DFT results

With r2SCAN, we obtain for monoclinic TiZrSb2 in P2_1, #4 an imaginary dielectric function ε2 (interband only) at 0.5 eV of 27, an imaginary dielectric function ε2 (interband only) at 0.75 eV of 21, an imaginary dielectric function ε2 (interband only) at 1 eV of 22, an imaginary dielectric function ε2 (interband only) at 1.25 eV of 22, an imaginary dielectric function ε2 (interband only) at 1.5 eV of 21 and an imaginary dielectric function ε2 (interband only) at 2 eV of 18.
With r2SCAN, we obtain for Sc3InO in Cmcm a mean interband ε″ (800–2500 nm) of 19.
With r2SCAN, we obtain for cubic Cu3AsS4 in P-43m, #215 a volume per atom of 18.2 Å^3/atom. In experiments on Cu3AsS4 (Pmn21), the volume is 18.37 Å³/atom (diffraction).
Calculations on a free-standing 2D crystal of triclinic CrGe2F6 in P-1, #2 (2 ML) with rVV10 yield a cleaving energy of 0.27 J/m².
With r²SCAN+rVV10 with HSE06 band edges, we obtain for the MgAl2O4(110)/ZnSe(110) interface a valence-band offset (MgAl2O4 minus ZnSe) of -2.79 eV and a conduction-band offset (MgAl2O4 minus ZnSe) of 2.14 eV.
Calculations on ilmenite-type lithium niobate in R-3, #148 (under biaxial strain of -2% in the (11-20) plane) with PBEsol (remark: without LO-TO splitting) yield an ω_max(Γ) of 778 cm⁻¹. In the lab, unstrained LiNbO3 (R-3) shows a highest zone-centre phonon of 738 cm⁻¹ (powder, Raman scattering).
With HSE06, we obtain for tetragonal AlCd2AgTe4 in I-42m, #121 a magnetic moment of 0.00 Bohr magnetons per atom.
Calculations on triclinic CdZn3P8 in P1, #1 with HSE06 yield a computed band gap of 1.97 eV.
Calculations on tetragonal InAg4Sc5 in P4/mmm, #123 with TPSS yield a near-Fermi-level density of states (DOS, window half-width ≈ 0.2 eV) of 0.864 states/eV per atom.
With r2SCAN, we obtain for monoclinic ZnCu2SiTe2Se2 in C2, #5 an elastic stiffness C44 of 39.5 GPa, an elastic stiffness C55 of 27.3 GPa, an elastic stiffness C66 of 40.5 GPa, an elastic stiffness C15 of -11.3 GPa, an elastic stiffness C25 of 1.0 GPa and an elastic stiffness C35 of 10.5 GPa.
With HSE06, we obtain for tetragonal Re2Rb3NCl10 in I4/mmm, #139 a computed Eg (direct) of 2.19 eV.
With r2SCAN, we obtain for a (103) slab of tetragonal ZrMg7 in I4/mmm, #139 (top layer a half layer of Mg, then Mg and Mg) a displacement of surface magnesium atoms away from the middle of the slab of -0.19 Å.